At the r2SCAN level, tetragonal lead bismuth oxybromide (P4/mmm) (remark: without LO-TO splitting) shows a highest zone-center phonon frequency of 494 cm-1.

According to r2SCAN, trigonal W₂Ta (P-3m1) (remark: without LO-TO splitting) has a highest zone-center phonon frequency of 193 cm-1.

According to PET-OMat-S (machine-learned potential), tetragonal Cs₂PbMgBr₆ (P4/mmm) (remark: without LO-TO splitting) has a highest zone-center phonon frequency of 272 cm-1.

According to PBEsol, tetragonal TaIrCu₂ (P4/mmm) (remark: without LO-TO splitting) has a highest zone-center phonon frequency of 216 cm-1.

At the PET-OMAD-S (machine-learned potential) level, ε-titanium hydride (shear strain of +1.12% between the [001] and [110] directions) (remark: without LO-TO splitting) shows a highest zone-center phonon frequency of 1341 cm-1.

According to PBEsol, trigonal CaMg₂Sb₂ (P-3m1) (at p = 2 GPa) (remark: without LO-TO splitting) has a highest zone-center phonon frequency of 254 cm-1.

According to PBEsol, LiAlSi (F-43m) (remark: without LO-TO splitting) has a highest zone-center phonon frequency of 372 cm-1.

Experiment gives LiI (Fm-3m) a highest zone-centre phonon of 144 cm⁻¹ (film, far-infrared transmission). At the PBEsol level, cubic lithium iodide (Fm-3m) (-1.5% biaxial strain parallel to (001)) (remark: without LO-TO splitting) shows a highest zone-center phonon frequency of 190 cm-1.

At the SevenNet-0 (machine-learned potential) level, hexagonal WVC₂ (P-6m2) (remark: without LO-TO splitting) shows a highest zone-center phonon frequency of 713 cm-1.

At the r2SCAN level, CuIr (P4/mmm) (remark: without LO-TO splitting) shows a highest zone-center phonon frequency of 246 cm-1.

According to PET-OMAD-S (machine-learned potential), hexagonal tantalum disilicide (remark: without LO-TO splitting) has a highest zone-center phonon frequency of 396 cm-1.

According to PBEsol, hexagonal VTaCN (P-6m2) (remark: without LO-TO splitting) has a highest zone-center phonon frequency of 751 cm-1.

At the PBEsol level, PbSb2O6-type CaSb2O6 (P-31m) (remark: without LO-TO splitting) shows a highest zone-center phonon frequency of 648 cm-1.

At the PET-OMAD-S (machine-learned potential) level, cubic nickel arsenic sulfide (P2₁3) (remark: without LO-TO splitting) shows a highest zone-center phonon frequency of 325 cm-1.

According to PET-OMAD-S (machine-learned potential), defect chalcopyrite zinc aluminum selenide (remark: without LO-TO splitting) has a highest zone-center phonon frequency of 374 cm-1.

According to r²SCAN+U, cubic NaAg₂CoF₆ (Fm-3m) (remark: without LO-TO splitting) has a highest zone-center phonon frequency of 611 cm-1.

According to PET-OMAD-S (machine-learned potential), TaSiC2 (P-4m2) (remark: without LO-TO splitting) has a highest zone-center phonon frequency of 780 cm-1.

According to HSE06, cubic Rb₂LiYF₆ (Fm-3m) (remark: without LO-TO splitting) has a highest zone-center phonon frequency of 481 cm-1.

At the r²SCAN+rVV10 level, tetragonal CdZnGeSe₄ (I-4) (remark: without LO-TO splitting) shows a highest zone-center phonon frequency of 283 cm-1.

At the SevenNet-l3i5 (machine-learned potential) level, trigonal Cs₃Ta₂NbO₉ (P-3m1) (remark: without LO-TO splitting) shows a highest zone-center phonon frequency of 699 cm-1.

At the PBEsol level, rhombohedral NaTlSe₂ (R-3m) (remark: without LO-TO splitting) shows a highest zone-center phonon frequency of 162 cm-1.

Measurements on SiP2O7 (cubic, Pa-3) find a highest zone-centre phonon of 1234 cm⁻¹ (polycrystal, Ag mode, Raman spectroscopy). At the r2SCAN level, SiP2O7 (P21/c) (remark: without LO-TO splitting) shows a highest zone-center phonon frequency of 1294 cm-1.

At the r2SCAN level, orthorhombic K₃Be₂(N₃)N₂ (Aea2) (remark: without LO-TO splitting) shows a highest zone-center phonon frequency of 2130 cm-1.

At the r2SCAN level, trigonal PtCuAl (P3m1) (remark: without LO-TO splitting) shows a highest zone-center phonon frequency of 351 cm-1.

At the r2SCAN level, trigonal PdAuGaSb (P3m1) (remark: without LO-TO splitting) shows a highest zone-center phonon frequency of 181 cm-1.

At the PBEsol level, rhombohedral Hg₂SeTe (R3m) (remark: without LO-TO splitting) shows a highest zone-center phonon frequency of 160 cm-1.

At the PBEsol level, rhombohedral Al₂NP (R-3m) (remark: without LO-TO splitting) shows a highest zone-center phonon frequency of 491 cm-1.

According to PBEsol, hexagonal Pd₃Cu₃Sn₂ (P-6m2) (remark: without LO-TO splitting) has a highest zone-center phonon frequency of 222 cm-1.

According to PBEsol, Li2PtGa (F-43m) (remark: without LO-TO splitting) has a highest zone-center phonon frequency of 433 cm-1.

At the PET-OMAD-S (machine-learned potential) level, tetragonal NaAlSi (P4/nmm) (remark: without LO-TO splitting) shows a highest zone-center phonon frequency of 393 cm-1.

According to PBEsol, cubic TaWNb₂ (F-43m) (remark: without LO-TO splitting) has a highest zone-center phonon frequency of 230 cm-1.

At the PBEsol level, hexagonal KZnAs (P6₃/mmc) (uniaxial strain ε = +0.5% along [0001]) (remark: without LO-TO splitting) shows a highest zone-center phonon frequency of 243 cm-1.